Computed values

formula  symmetry  case  functional  result  measured
ordered Sc0.25Ga0.25Al0.5N  P3m1, No. 156  uniaxially strained by +0.5% along [0001]  r2SCAN+D3(BJ)-ATM  calculated energy band gap 3.27 eV  -
marcasite-type ruthenium dinitride  -  -  r²SCAN  lattice parameter a 4.065 Å; unit-cell edge length b 4.888 Å; cell parameter along the c axis 2.711 Å; density 7.959 g cm⁻³; ⟨dNN⟩ 1.574 Å; mean interatomic distance between ruthenium and its 6 nearest neighbouring atoms 2.085 Å  a = 4.073, b = 4.888, c = 2.707 Å (on the paper's own axes)
V3O5F  Pmn21, No. 31  (013) slab, outermost layer 2 O, subsurface O and, on the other side, outermost layer O, subsurface OF  r²SCAN  mean surface excess energy per unit area 0.81 J/m2; average isotropic surface stress (positive = tensile) 0.9 N/m  -
Fr5PaO5  C2/m, No. 12  -  r2SCAN+rVV10  heat of formation -2.14 eV/atom  -